DFT results

K2ZnSi2O6 in C2221, absolute temperature 600 K by DFT-r2SCAN -> κ_lat (a axis) 0.84 W/(m K), κph ∥ b 0.91 W/(m K), lattice thermal conductivity along [001] 1.5 W/(m K)
CuSnIrS4 in Imma, at 300 K by DFT-r2SCAN -> lattice thermal conductivity κL 7.2 W/(m K), kL (no isotope scattering) 7.3 W/(m K), lattice thermal conductivity at a grain size of 100 nm 3.8 W/(m K), thermal diffusivity due to phonons 3.7 mm²/s, volumetric heat capacity at constant volume 1.96 MJ/(m³ K), heat-capacity-weighted relative anharmonic linewidth (% of phonon frequency) 1.2
MnAsO4 (manganese(III) arsenate) in P21/c, absolute temperature 300 K by r2SCAN+U -> κ_lat (a axis) 3.8 W/(m K), κph ∥ b 3.5 W/(m K), lattice thermal conductivity along [001] 4.1 W/(m K)
SrGe(BO3)2 in R-3, at 300 K by DFT-r2SCAN -> κ_lat (a axis) 11 W/(m K), κph ∥ b 11 W/(m K), lattice thermal conductivity along [001] 6.6 W/(m K)
Ba3CoScO6 in R-3c, absolute temperature 600 K by r2SCAN+U -> lattice thermal conductivity κL 3.8 W/(m K), kL (no isotope scattering) 3.8 W/(m K), lattice thermal conductivity at a grain size of 100 nm 3.1 W/(m K), thermal diffusivity due to phonons 1.4 mm²/s, volumetric heat capacity at constant volume 2.65 MJ/(m³ K), heat-capacity-weighted relative anharmonic linewidth (% of phonon frequency) 3.7
orthorhombic holmium manganite, absolute temperature 600 K by r2SCAN+U -> κ_lat (a axis) 2.5 W/(m K), κph ∥ b 3.3 W/(m K), lattice thermal conductivity along [001] 2.8 W/(m K)
NiPt2Se6 in C2/m, absolute temperature 600 K by r2SCAN+rVV10 -> lattice thermal conductivity κL 13 W/(m K), kL (no isotope scattering) 13 W/(m K), lattice thermal conductivity at a grain size of 100 nm 7.1 W/(m K), thermal diffusivity due to phonons 6.7 mm²/s, volumetric heat capacity at constant volume 1.88 MJ/(m³ K), heat-capacity-weighted relative anharmonic linewidth (% of phonon frequency) 1.4
CuFeS2 (copper iron disulfide) in I-42d, absolute temperature 300 K by DFT-r2SCAN -> κ_lat (a axis) 12 W/(m K), κph ∥ b 12 W/(m K), lattice thermal conductivity along [001] 12 W/(m K); vs experimental value: thermal conductivity 6.7 W/(m K) (polycrystal, 98% dense, 323 K, less the electrons' part, laser flash), thermal conductivity 5.7 W/(m K) (300 K)